DFT results

Formula; Space group; Case; experiment; Functional; Remark; Result
Rh2IrZn; P4/mmm, #123; 193Ir Mössbauer spectrum; -; DFT (r2SCAN); -; isomer shift against Ir metal (Ir) 0.48 mm/s
Fr2PdSe2; Immm, #71; -; -; r²SCAN+rVV10 shifted to the HSE06 gap; -; "calculated onset above band gap 0.74 eV; onset of direct absorption at 10 per μm 2.91 eV; direct absorption at 589 nm 0.00 per μm; efficiency of an ideal solar cell 0.5 μm thick by direct absorption 8.3 %"
Y3RhIr2Ga2Sn; Amm2, #38; -; -; DFT (r2SCAN); -; mean interband ε2 from 800 to 2500 nm 39
BaCaAuZn; Amm2, #38; -; -; DFT (r2SCAN); -; "reflectance (450 nm) 46 %; reflectance (550 nm) 59 %; reflectance (633 nm) 59 %; reflectance (650 nm) 60 %"
C5H6NO7V3; P2_1, #4; -; -; r²SCAN+rVV10; -; "elastic constant (C11) 44.5 GPa; elastic constant (C12) 29.5 GPa; elastic constant (C13) 19.8 GPa; elastic constant (C22) 73.3 GPa; elastic constant (C23) 16.8 GPa; elastic constant (C33) 31.9 GPa"
ZnBe3Te4; P-43m, #215; self-trapped electron polaron; -; DFT (r2SCAN); no self-trapped carrier was found; trapping energy 0.00 eV
TaRh; P4/mmm, #123; -; -; SevenNet-l3i5 (machine-learned potential); -; "shear modulus (Hill average) 40.22 GPa; Young's modulus (Hill average) 114.3 GPa; elastic constant C11 274.9 GPa; elastic constant C12 222.2 GPa; elastic constant C13 224.9 GPa; elastic constant C33 297.4 GPa"
åkermanite (dicalcium magnesium disilicate); -; -; optical gap 7.0 eV (roughly, between 10 K and room temperature, from the excitation spectra of Eu²⁺); DFT (r2SCAN); -; calculated band gap 5.23 eV
Nb4ZnInC2; P-6m2, #187; -; -; DFT (r2SCAN); -; bulk modulus 169 GPa
AlCr2Se4; Fd-3m, #227; (111) slab, top layer Cr, then Al and, on the other side, top layer Al, then 3 Se; -; DFT (r2SCAN); -; "mean surface energy 0.64 J/m²; mean tensile surface stress averaged over directions 0.5 N/m"
praseodymium tribromide; P6_3/m, #176; -; -; hybrid DFT (HSE06); 4f levels left out; calculated least direct gap 4.50 eV
CuAlBr4; P-42c; -; -; r²SCAN+rVV10; -; "mean Bader charge (Cu) 0.54 e; mean Bader charge (Al) 2.35 e; mean Bader charge (Br) -0.72 e"
RbTl2UCl6; R3; -; -; r²SCAN+U; -; magnetisation 0.096 T
SrCaV(PO4)2; P-1; -; -; r²SCAN+U; -; "shear modulus 40.9 GPa; Young's modulus 105 GPa; Poisson ratio 0.29; density 3.70 g/cm³; hydrostatic bulk modulus 80.2 GPa; universal anisotropy index 0.39"
W5Mo; P4/mmm, #123; -; -; hybrid DFT (HSE06); -; calculated band gap 0.00 eV
Li4AgGaAl2; P-4m2, #115; -; -; DFT (r2SCAN); -; "plasma frequency 5.83 eV; rms Fermi velocity 9.76 ×10⁵ m/s; resistivity times mean free path 14.6 ×10⁻¹⁶ Ω m²; lowest plasma frequency 5.56 eV; highest plasma frequency 5.96 eV; resistivity times mean free path along best axis 14.0 ×10⁻¹⁶ Ω m²"